Computed values

r²SCAN+U gives RbLi2FeF6 in R-3 a density ρ of 3.31 g/cm³.
the Bethe-Salpeter equation (on r²SCAN's bands, from G0W0's gap) predicts that Cs2PbCl6 in Fm-3m (gap: G0W0) has a calculated energy of the lowest optically active exciton (with E_g from G0W0) of 3.02 eV.
r²SCAN+rVV10 gives tetragonal BaNi2As2 a density ρ of 6.80 g/cm³, a decomposition energy ΔE_d (compound minus competing phases) of -7 meV per atom, a cohesive energy of the solid of 4.39 eV/atom and a total DOS at the Fermi energy of 0.69 per eV per atom.
r2SCAN meta-GGA predicts that SrZn(CO3)2 in R-3 has a density ρ of 3.92 g/cm³, a decomposition energy ΔE_d (compound minus competing phases) of 23 meV per atom and a cohesive energy of the solid of 5.55 eV/atom.
r²SCAN+D3(BJ) predicts that a sheet of In2TeSe in R3m (2 layers thick) has a cleaving energy of 0.26 J/m2.
In experiments on unstrained Cd (P63/mmc), the volume is 21.59 Å³/atom (diffraction). r2SCAN meta-GGA gives hcp Cd (-0.75% equibiaxial strain in (10-10)) an atomic volume of 21.5 Å³ per atom.
r²SCAN, with polar phonons by Feynman's polaron predicts that Be2BrF3 in P21 has a phonon-renormalised electron mass (Fröhlich polaron) of 0.704 m₀.
GGA-PBE predicts that CaZn4Al8 in I4/mmm has a formation energy from the elements of -0.06 eV/atom.
r2SCAN meta-GGA gives RhPdBe2 in Fm-3m a density ρ of 8.77 g/cm³, a decomposition energy ΔE_d (compound minus competing phases) of 12 meV per atom, a cohesive energy of the solid of 4.94 eV/atom and a total DOS at the Fermi energy of 0.23 per eV per atom.
r2SCAN meta-GGA predicts that ZnBe2N2 in P63mc has an atomic volume of 8.2 Å³ per atom.
r²SCAN+rVV10 gives InGeS in R-3m a magnetic moment of 0.00 μ_B/atom.
r2SCAN meta-GGA gives TlPt3O4 in Fm-3m a high-frequency relative permittivity of 10.32, a minimum optical vibrational frequency of 30 cm⁻¹ and a top of the phonon spectrum at Γ with the LO–TO correction applied of 648 cm⁻¹.
As measured, BiSCl (Pnma) has a formation enthalpy of -208 kJ/mol, or -0.717 eV per atom (at 298 K, from decomposition pressures). r²SCAN+rVV10 predicts that demicheleite-(Cl) (BiSCl) in Pnma has a formation energy from the elements of -0.83 eV/atom.
r²SCAN+rVV10 gives ScNi in Pm-3m (pressure: 8 GPa) an electronic density of states near the Fermi level (within about 0.2 eV) of 0.583 states/eV per atom and a mean Fermi velocity ⟨v_F⟩ of 6.733 10⁵ m/s.
r2SCAN meta-GGA predicts that the (001) facet of NbNiB2 in Pnma (without spin polarization) has a γ_surf of 2.87 J/m2.
r2SCAN meta-GGA predicts that HfTiSi4 in F222 has a bulk modulus K of 143 GPa.